DFT results

According to r²SCAN, NiIr$_2$Cu$_3$ intermetallic (space group Pmmm) has an average volume per atom of 12.4 A^3/atom.
According to r²SCAN, ScSe (space group P-6m2) has an average volume per atom of 20.6 A^3/atom. When ScSe (Fm-3m) is measured, the volume is 20.09 Å³/atom (diffraction).